Values from experiment

## CH7N9 (P21/c, Z = 4, 150 K, diffraction)
Measured results
unit-cell volume: 653.2 Å³, or 9.61 Å³ per atom

## KBePO4 (Pna21, Z = 4, diffraction)
Measured results
unit-cell volume: 350.4 Å³, or 12.51 Å³ per atom

## InEr3C (cubic antiperovskite, Pm-3m, 5 atoms per cell)
Measured results
unit-cell volume: 112.8 Å³, or 22.56 Å³ per atom

## NaVPO4F (Pna21, 64 atoms per cell, synchrotron powder XRD)
Measured results
unit-cell volume: 851.1 Å³, or 13.30 Å³ per atom

## NH4I (B25 tetragonal, P4/nmm, 12 atoms per cell, below -42.5 C)
Measured results
unit-cell volume: 166.9 Å³, or 13.91 Å³ per atom

## V4Cu3AgO12 (Im-3, Z = 2, 300 K, diffraction)
Measured results
unit-cell volume: 385.7 Å³, or 9.64 Å³ per atom

## SmIn2Rh (Cmcm, Z = 4, diffraction)
Measured results
unit-cell volume: 348.6 Å³, or 21.79 Å³ per atom

## PrB6 (cubic, Pm-3m, 7 atoms per cell, X-ray diffraction)
Measured results
unit-cell volume: 70.44 Å³, or 10.06 Å³ per atom

## Sn2SbS2I3 (Cmcm, 32 atoms per cell, powder X-ray diffraction)
Measured results
unit-cell volume: 989.7 Å³, or 30.93 Å³ per atom

## C5H8O4N4 (Cc, Z = 4, 293 K, diffraction)
Measured results
unit-cell volume: 803.1 Å³, or 9.56 Å³ per atom

## CdC6O3N9H15 (Cc, Z = 4, 296 K, diffraction)
Measured results
unit-cell volume: 1302 Å³, or 9.57 Å³ per atom

## Co2TaAl (L2_1, Fm-3m, 16 atoms per cell)
Measured results
unit-cell volume: 208.5 Å³, or 13.03 Å³ per atom